[revTPSS] spinel Cr2HgSe4: volume = 22.4 Å³ per atom
[r2SCAN] Rh2Sb (Fm-3m, cubic): volume = 18.0 Å³ per atom; vs experiment: Rh2Sb (Pnma): volume = 15.89 Å³/atom (diffraction)
[rev-vdW-DF2] GeH3Cl (Cmc21), at 1.5 GPa (remark: without LO-TO splitting): highest Γ-point phonon frequency = 2139 cm⁻¹
[r2SCAN+rVV10] hexagonal Ti2InN(0001) on a monoclinic LaTaO4(001) substrate: shortest interatomic distance across the interface = 1.94 Å, interface dipole = 2.02 eV
[r2SCAN] VPt (P4/mmm): V 3d contribution to N(EF) in states per eV per V atom = 1.01, Pt 5d contribution to N(EF) in states per eV per Pt atom = 0.19
[PBEsol+SOC] ZnPt4Co (P4/mmm, tetragonal): theoretical bandgap energy = 0.00 eV
[r2SCAN] Au2MgSe4 (I41/a, tetragonal) (remark: doubtful): average electronic part of the relative permittivity = 14.93, long-wavelength refractive index n∞ averaged over polarisation directions = 3.864
[r2SCAN] AcCm3N4 (Amm2): total moment μ_tot = 21 μB per formula unit, magnetic polarization J = 1.76 T
[r2SCAN] Cr2AgS4(100) slab (Fd-3m, cubic), terminated by 2 S over 2 Cr: vacuum work function = 5.96 eV
[r2SCAN+U] LiLaNp2O8 (Cmmm): Np spin moment magnitude (with SOC) = 0.87 Bohr magnetons
[r2SCAN+rVV10] NaCs2AsS4 (C2/m, monoclinic): mean Bader effective charge QB of Cs = 0.82 e, mean Bader effective charge QB of Na = 0.86 e, mean Bader effective charge QB of As = 1.21 e, mean Bader effective charge QB of S = -0.93 e
[r2SCAN+U ΔSCF, scaled to measurement] KSrYB2O6 (R3m, rhombohedral): estimated energy of the first Ce³⁺ 4f–5d absorption band = 3.52 eV